Calculated properties

Q: What does r²SCAN give for Zr2MnSi2 in C2/m?
A: The nearest neighbours (Mn–Si) is 2.35 Å, the nearest neighbours (Si–Si) is 2.39 Å and the nearest neighbours (Zr–Si) is 2.74 Å.

Task: estimate the r²SCAN result for Ba2Ag5Al5 in Amm2.
Answer: bulk modulus 62 GPa

Task: estimate the r²SCAN result for Au2In2Bi in Cmc21.
Answer: states at the Fermi level 0.34 per eV per atom

Q: What does r²SCAN give for Na2UF8 in I4/mmm?
A: The distance to the next valence band is 0.08 eV.

Q: What does r²SCAN give for a-TiO2-ZrO2-HfO2 (22 mol% ZrO2 and 19 mol% HfO2, balance TiO2) (remark: a learned potential made the glass)?
A: The static dielectric constant is 25.6.

Q: What does r²SCAN give for HfNiAl3 in Pnma?
A: The states at the Fermi level per eV per atom of its element (Hf 5d) is 0.89, the states at the Fermi level per eV per atom of its element (Ni 3d) is 0.24 and the states at the Fermi level per eV per atom of its element (Al 3p) is 0.16.

Task: estimate the r²SCAN result for Mg3Pd5Ag in P63/mcm.
Answer: absorption of a small sphere in water (400 to 700 nm) 23 μm²/μm³ and absorption of a small sphere in water (700 to 1350 nm) 5.6 μm²/μm³

Q: What does r2SCAN+rVV10 give for SrMgSn2Se4 in P2/m?
A: The nearest neighbours (Mg–Se) is 2.86 Å, the nearest neighbours (Sn–Se) is 2.95 Å and the nearest neighbours (Sr–Se) is 3.02 Å.

Q: What does r2SCAN+rVV10 give for In2Nb3S6 in R32?
A: The shear modulus is 29.5 GPa, the Young's modulus is 69.9 GPa, the Poisson ratio is 0.19, the density is 4.92 g/cm³, the hydrostatic bulk modulus is 24.4 GPa and the universal anisotropy index is 3.7.

Task: estimate the r²SCAN result for MgHfIrIn in P4mm.
Answer: elastic constant (C11) 169 GPa, elastic constant (C12) 63.2 GPa, elastic constant (C13) 65.3 GPa, elastic constant (C33) 92.6 GPa, elastic constant (C44) 68.9 GPa and elastic constant (C66) 75.3 GPa

Task: estimate the r²SCAN result for Ac2IrHg in R-3m.
Answer: electrons per atom (filled shells, Hg 5d) 9.9 and band centre from the Fermi level (filled shells, Hg 5d) -7.77 eV

Task: estimate the r2SCAN+rVV10 result for Pu2Br2Cl3 in C2/m.
Answer: sizes of spin moments (with spin-orbit coupling, Pu) 4.96 μB and net spin moment (with spin-orbit coupling) 10.72 μB per formula unit

Task: estimate the r²SCAN result for Rb2VI5Br in Fmm2.
Answer: mean spins with what they induce (V) 1.05 μB

Q: What does DFT-LDA give for BaRh2Zn3 in P6/mmm (remark: doubtful: it includes the strain energy of another functional's geometry)?
A: The formation energy is -0.31 eV per atom.

Q: What does HSE06 + SOC give for the AlAs0.8125Sb0.1875–Al0.5Ga0.5As heterointerface, (001) orientation, at the in-plane lattice constant of In0.4375Al0.5625P?
A: The electron barrier from the first layer into the second is 0.315 eV, the hole barrier from the first layer into the second is 0.106 eV, the calculated first layer's gap is 1.530 eV and the calculated second layer's gap is 1.951 eV.

Measurements on Sr2GaSbO6 (tetragonal) find a static permittivity of 12.7 (at 1 MHz).
Task: estimate the r²SCAN result for tetragonal double perovskite Sr2GaSbO6.
Answer: static dielectric constant 17.5

Task: estimate the r²SCAN result for Ta4Ir2N in Fd-3m.
Answer: volume 15.0 Å³ per atom

Task: estimate the r2SCAN+rVV10 with HSE06 band edges result for a vacancy on the oxygen sublattice in C7H10Al3FNO12P3 in P-1 (2i site at (0.35, 1.0, 0.81), in equilibrium with the host's decomposition products).
Answer: formation energy with Fermi level at valence band top (charge +1) -0.95 eV and formation energy with Fermi level at valence band top (charge 0) 1.96 eV

Q: What does HSEsol give for Li2Ba3Te2F4 in I4/mmm?
A: The calculated band gap is 3.36 eV.

Q: What does r²SCAN give for Ta7Mo in R-3m?
A: The states at Fermi level with spin-orbit coupling is 1.09 per eV per atom.

Task: estimate the r²SCAN result for Ca3GeSi2O9 in P-1.
Answer: mean Bader basin volume (Ca) 12.2 Å³, mean Bader basin volume (Ge) 8.2 Å³, mean Bader basin volume (Si) 2.9 Å³ and mean Bader basin volume (O) 17.1 Å³

Task: estimate the r²SCAN result for SrMn6Ge6 in Cmmm.
Answer: shear modulus 39.1 GPa, Young's modulus 96.8 GPa, Poisson ratio 0.24, density 6.43 g/cm³, hydrostatic bulk modulus 56.2 GPa and universal anisotropy index 1.1

Task: estimate the r²SCAN result for Y4CuGa in C2/c.
Answer: electrons per atom (filled shells, Ga 4p) 2.6 and band centre from the Fermi level (filled shells, Ga 4p) -1.52 eV

Task: estimate the r²SCAN result for tetragonal YSF.
Answer: Frohlich binding (hole) 91 meV and Frohlich binding (electron) 66 meV

Q: What does r2SCAN+rVV10 give for a-Se41Sb30S29 (remark: a learned potential made the glass)?
A: The harmonic heat capacity (500 K) is 0.312 J/(g K) and the harmonic heat capacity (600 K) is 0.314 J/(g K).

Task: estimate the r²SCAN result for Sr2BiPoO6 in P21/c.
Answer: formation energy -1.96 eV per atom

Q: What does r²SCAN give for YAu4Zn2 in I4/mmm?
A: The permittivity at 633 nm (ε1) is -8.8 and the permittivity at 633 nm (ε2) is 19.

Task: estimate the PET-OMat-S (machine-learned potential) result for VSn in P213.
Answer: formation energy 0.13 eV per atom

Q: What does HLE17 give for Pt2Zn in P63/mmc?
A: The density of states within about 0.2 eV of the Fermi level is 0.474 states/eV per atom.

Task: estimate the r2SCAN + SOC result for electrons in BaAlGeF in P4/nmm (remark: The undoped crystal's own electrons and holes change the coefficient by 10 μV/K or more up to 10²⁰ per cm³ at 300 K, up to 10²⁰ at 600 K and up to 10²⁰ at 900 K, and the second set's often at heavier doping and lower temperature too. Those values, of which some even have their sign reversed, hang on the overlap, and on giving electrons and holes the same relaxation time. r2SCAN can close a real gap. HSE06 gives these bands no gap).
Answer: Seebeck coefficient at 600 K (doping 1e+18 per cm³) 33 μV/K, Seebeck coefficient at 600 K (doping 1e+19 per cm³) 32 μV/K, Seebeck coefficient at 600 K (doping 1e+20 per cm³) 25 μV/K and Seebeck coefficient at 600 K (doping 1e+21 per cm³) -36 μV/K

In experiments on MgO (Fm-3m), the volume is 9.34 Å³/atom (diffraction).
Q: What does GGA-PBEsol give for wurtzite MgO?
A: The volume is 11.9 Å³ per atom.

Task: estimate the PBEsol+DMFT result for Zr2TiS3Se3 in R3.
Answer: largest lasting moment of a d shell in the paramagnet 0.018 μB and largest instantaneous moment of a d shell 1.439 μB